[HSE06] tetragonal AGGS (space group No. 82): lowest optical-branch frequency at the BZ center (negative for an imaginary mode) = 60.13 cm^-1
[PBEsol] Hf4NiZn (space group Cmmm): lowest optical-branch frequency at the BZ center (negative for an imaginary mode) = 51.11 cm^-1
[PBEsol] orthorhombic hafnium molybdenum boride (HfMoB2) (space group No. 38): lowest optical-branch frequency at the BZ center (negative for an imaginary mode) = 193.0 cm^-1, total EPC strength λ = 0.123, 300 K electron mean free path = 23.35 nm
[LDA] B20 cobalt monogermanide: lowest optical-branch frequency at the BZ center (negative for an imaginary mode) = 148.9 cm^-1
[PET-OMat-S (machine-learned potential)] trigonal Co-Ni-Cu-Al compound CoNiCuAl2 (space group No. 156), +4.5% [0001]/[1-100] shear strain: lowest optical-branch frequency at the BZ center (negative for an imaginary mode) = 129.3 cm^-1
[PBEsol] monoclinic yttrium niobate (space group No. 13), at 7.5 GPa: lowest optical-branch frequency at the BZ center (negative for an imaginary mode) = 146.4 cm^-1, direction-averaged optical dielectric constant = 5.061, direction-averaged n(0) = 2.250
[HSE06] orthorhombic magnesium tin arsenide (MgSnAs2) (space group No. 33): lowest optical-branch frequency at the BZ center (negative for an imaginary mode) = 49.48 cm^-1
[r²SCAN] rhombohedral magnesium mercury zinc sulfide (Mg2Hg2ZnS5) (space group No. 160): lowest optical-branch frequency at the BZ center (negative for an imaginary mode) = 19.03 cm^-1
[PBEsol] trigonal Y-Cu-Zn compound Y3CuZn2 (space group No. 164): lowest optical-branch frequency at the BZ center (negative for an imaginary mode) = 62.78 cm^-1, phonon contribution to the basal-plane electrical resistivity at 300 K = 73.39 micro-ohm cm, ρc (phonon-limited, 300 K) = 98.86 micro-ohm cm, total EPC strength λ = 0.618, 300 K electron mean free path = 2.375 nm
[HSE12s] NiRu3 (space group C2/m): lowest optical-branch frequency at the BZ center (negative for an imaginary mode) = 105.8 cm^-1
[MACE-MPA-0 (machine-learned potential)] rhombohedral chromium nitride (Cr3N2) (space group No. 166), -2.4% [1-100] uniaxial strain: lowest optical-branch frequency at the BZ center (negative for an imaginary mode) = 140.2 cm^-1
[PBEsol] InWN3 (space group P21/m): lowest optical-branch frequency at the BZ center (negative for an imaginary mode) = 49.80 cm^-1, direction-averaged optical dielectric constant = 8.573, direction-averaged n(0) = 2.928
[PET-MAD-S 1.6 (machine-learned potential)] rhombohedral Au-Ag compound Au2Ag3 (space group No. 166): lowest optical-branch frequency at the BZ center (negative for an imaginary mode) = 32.21 cm^-1
[r²SCAN] tetragonal Cu2SiO4 (space group No. 122), +1.6% (001) biaxial strain: lowest optical-branch frequency at the BZ center (negative for an imaginary mode) = -100.2 cm^-1
[PBEsol] tetragonal zirconium platinum arsenide (Zr3Pt4As4) (space group No. 121): lowest optical-branch frequency at the BZ center (negative for an imaginary mode) = 81.39 cm^-1, mean κ_lat (T = 300 K) = 5.492 W m-1 K-1, κph(300 K) perpendicular to the c axis = 5.645 W m-1 K-1, κL along the c axis at 300 K = 5.184 W m-1 K-1, mean phonon thermal conductivity κph at 300 K, excluding phonon-isotope scattering = 5.514 W m-1 K-1
[PET-OMat-S (machine-learned potential)] tetragonal silver cadmium lead telluride (Ag2CdPbTe4) (space group No. 121): lowest optical-branch frequency at the BZ center (negative for an imaginary mode) = 27.88 cm^-1
[r²SCAN] zinc telluride, +1.5% [111] uniaxial strain: lowest optical-branch frequency at the BZ center (negative for an imaginary mode) = 170.8 cm^-1, mean κ_lat (T = 300 K) = 16.92 W m-1 K-1, κph(300 K) perpendicular to the c axis = 17.23 W m-1 K-1, κL along the c axis at 300 K = 16.29 W m-1 K-1, mean phonon thermal conductivity κph at 300 K, excluding phonon-isotope scattering = 17.60 W m-1 K-1; vs lab value: unstrained ZnTe (F-43m): thermal conductivity = 18 W/(m K) (300 K); unstrained ZnTe (cubic, F-43m): thermal conductivity = 0.18 W/(cm K) (300 K)
[r²SCAN] orthorhombic strontium bismuth silver selenide (SrBiAgSe3) (space group No. 63): lowest optical-branch frequency at the BZ center (negative for an imaginary mode) = 15.69 cm^-1
[MACE-MPA-0 (machine-learned potential)] Ta2Tl (space group I4/mmm): lowest optical-branch frequency at the BZ center (negative for an imaginary mode) = 65.52 cm^-1
[PBEsol] orthorhombic barium lead oxide (BaPb2O3) (space group No. 74): lowest optical-branch frequency at the BZ center (negative for an imaginary mode) = -69.44 cm^-1, direction-averaged optical dielectric constant = 5.405, direction-averaged n(0) = 2.325
[EAM (force field)] orthorhombic Ti-Ta-Mo compound Ti2TaMo3 (space group No. 65), +1% [100] uniaxial strain: lowest optical-branch frequency at the BZ center (negative for an imaginary mode) = 91.10 cm^-1
[PBEsol] trigonal cadmium zinc sulfide (Cd2ZnS3) (space group No. 156): lowest optical-branch frequency at the BZ center (negative for an imaginary mode) = 37.98 cm^-1
[r²SCAN] rhombohedral barium bismuthate, +1.5% (11-20) biaxial strain (remark: doubtful: the cells may differ in a second way, such as a distortion that only some of them made, so their differences needn't come from the stated change): lowest optical-branch frequency at the BZ center (negative for an imaginary mode) = 53.70 cm^-1
[PET-MAD-S 1.6+D3(BJ) (machine-learned potential)] orthorhombic HgZn2SeTe2 (space group No. 44), +0.5% [010] uniaxial strain: lowest optical-branch frequency at the BZ center (negative for an imaginary mode) = 29.82 cm^-1
[PET-OMat-S (machine-learned potential)] tetragonal hafnium cobalt germanide (HfCoGe2) (space group No. 129), +1.5% (110) biaxial strain: lowest optical-branch frequency at the BZ center (negative for an imaginary mode) = 84.41 cm^-1
[PBEsol] Nb6Cr (space group C2/m): lowest optical-branch frequency at the BZ center (negative for an imaginary mode) = 96.55 cm^-1
[r2SCAN+D3(BJ)] monoclinic Te4Bi3AsSe2 (space group No. 8): lowest optical-branch frequency at the BZ center (negative for an imaginary mode) = 31.78 cm^-1
[BEEF-vdW] L12 TaRh3 (space group No. 221): lowest optical-branch frequency at the BZ center (negative for an imaginary mode) = 122.2 cm^-1
[MACE-MPA-0 (machine-learned potential)] Ta2Pd (space group Fmmm): lowest optical-branch frequency at the BZ center (negative for an imaginary mode) = 70.97 cm^-1
[r²SCAN] trigonal ordered Mg4.5Cd0.5In (space group No. 164): lowest optical-branch frequency at the BZ center (negative for an imaginary mode) = 72.42 cm^-1
[PBEsol] orthorhombic Mn-Fe compound Mn2Fe3 (space group No. 69), at 6 GPa: lowest optical-branch frequency at the BZ center (negative for an imaginary mode) = -127.1 cm^-1
[MACE-MPA-0 (machine-learned potential)] Ba2LiO3 (space group Immm): lowest optical-branch frequency at the BZ center (negative for an imaginary mode) = 62.00 cm^-1